At the r2SCAN level, Zn₂Ir₂Co₂ZrHf (P4̄m2) shows a formation energy of -0.51 eV per atom.
According to r2SCAN, ZnLiAsO₄ (I4̄) has a formation energy of -1.77 eV per atom.
At the r2SCAN level, TiLi₂N₂ (P4₂/nmc) shows a formation energy of -1.16 eV per atom.
Measurements on H2CoO2 (P-3m1) find a formation enthalpy of -129.3 kcal/mol (298 K). At the r²SCAN+rVV10 level, H₂CoO₂ (P3̄m1) shows a formation energy of -1.04 eV per atom.
At the r2SCAN level, Ag₃NiSc₄ (P4/mmm) shows a formation energy of -0.30 eV per atom.
According to SevenNet-0 (machine-learned potential), AuBa₂Sb (P4/mmm) has a formation energy of -0.92 eV per atom.
At the r²SCAN+D3(BJ) level, BaSrHgP2 (Cmc21) (remark: doubtful: it includes the strain energy of another functional's geometry) shows a formation energy of -1.03 eV per atom.
According to r2SCAN, V5WRh2 (Amm2) has a formation energy of -0.26 eV per atom.
According to r2SCAN, HgPd₃O₆ (Cmmm) has a formation energy of -0.55 eV per atom.
At the GAM level, ZnSbS (Pmn2₁) shows a formation energy of -0.12 eV per atom.
According to r2SCAN, Pu₂CeK₃O₉ (Cm) has a formation energy of -2.79 eV per atom.
At the r²SCAN+rVV10 level, La₂LiCsSe₄ (Cmcm) shows a formation energy of -2.06 eV per atom.
At the PET-OMat-S (machine-learned potential) level, SnAgBaNaS₄ (I4̄) shows a formation energy of -0.98 eV per atom.
At the r2SCAN level, GaNi₆Ge (Fm3̄m) shows a formation energy of -0.26 eV per atom.
At the r2SCAN level, PdCu6Au12 (R-3) shows a formation energy of -0.04 eV per atom.
At the optB88-vdW level, TaHf₃N₃ (R3m) (remark: doubtful: it includes the strain energy of another functional's geometry) shows a formation energy of -1.59 eV per atom.
According to r²SCAN+rVV10, PdBaPO₆ (P312) has a formation energy of -1.78 eV per atom.
At the r²SCAN+rVV10 level, Ba5Bi2O2 (C2/m) shows a formation energy of -1.89 eV per atom.
At the r²SCAN+rVV10 level, NiAuZn (P4mm) shows a formation energy of -0.14 eV per atom.
Experimentally, CaB2O4 (Pbcn) has a formation enthalpy of -2031 kJ/mol (orthorhombic). According to r²SCANh, CaB₂O₄(I) has a formation energy of -2.93 eV per atom.
As measured, TiSr2O4 (I4/mmm) has a formation enthalpy of -2288 kJ/mol (298 K, Kubaschewski's thermochemical tables). At the HSE06 level, Ruddlesden-Popper TiSr₂O₄ (I4/mmm) shows a formation energy of -3.16 eV per atom.
According to r²SCAN+rVV10, ZrErSbO₅ (C2/m) has a formation energy of -3.13 eV per atom.
At the PET-MAD-S 1.6 (machine-learned potential) level, Rb₂SiH₅F (I4mm) shows a formation energy of -0.75 eV per atom.
Experiment gives AlP (F-43m) a formation enthalpy of -166.5 kJ/mol (single crystal, 298 K). According to BEEF-vdW, zinc-blende AlP (F4̄3m) has a formation energy of -0.67 eV per atom.